DFT results

Al8NP7 (space group P-4m2) was studied in DFT (LDA), where its calculated E_gap equals 0.79 eV.
MnNi₄Al₃ (space group Im-3m) was studied in DFT (r2SCAN), where its calculated E_gap equals 0.00 eV.
Fe₇O₄(PO₄)₄ (space group P-1) was studied in hybrid DFT (HSE06), where its calculated E_gap equals 1.67 eV.
Within GW (G0W0@PBE), Ga₂AlAs₃ (space group I-4m2) ((001) in-plane biaxial strain of -2.4%) is found to have a calculated E_gap of 1.72 eV.
C14H14Cl2N2OZn (space group P-1) (at 3 GPa) was studied in r2SCAN+D3(BJ), where its calculated E_gap equals 1.93 eV.
Within hybrid DFT (HSE06), RaCo₂(AsO₄)₂ (space group R-3) is found to have a calculated E_gap of 3.67 eV.
Within HSEsol, PbGe₇ (space group P-4m2) is found to have a calculated E_gap of 0.00 eV.
Within hybrid DFT (HSE06), Fr3Hg2F9 (space group P-3m1) is found to have a calculated E_gap of 0.47 eV.
Within evGW0@r2SCAN, Al₄InP₄Sb (space group I-4) is found to have a calculated E_gap of 2.23 eV.
Within DFT (r2SCAN), K2YScS4 (space group P2/m) is found to have a calculated E_gap of 2.33 eV.
Li₃GdAt₆ (space group C2) was studied in hybrid DFT (HSE06), where its calculated E_gap equals 3.29 eV.
Within hybrid DFT (HSE06), LiSiH₆I (space group P1) is found to have a calculated E_gap of 5.85 eV.
Within hybrid DFT (HSE06), 3R-copper gallium oxide is found to have a calculated E_gap of 2.44 eV. As measured, CuGaO2 (R-3m) has a band gap of 2.55 eV (powder, optical absorption).
Within BLYP, Ca₆Mg₂CN (space group P4/mmm) (at 1 GPa) is found to have a calculated E_gap of 0.00 eV.
ZnO₂ (zinc peroxide) (space group P4₂/mnm) was studied in hybrid DFT (HSE06), where its calculated E_gap equals 0.00 eV. As measured, ZnO2 (Pa-3) has a band gap of 4.5 eV (nanostructure, optical measurement).
Within hybrid DFT (HSE06), (H₃O)NO₃·2H₂O (space group P2₁2₁2₁) is found to have a calculated E_gap of 5.73 eV.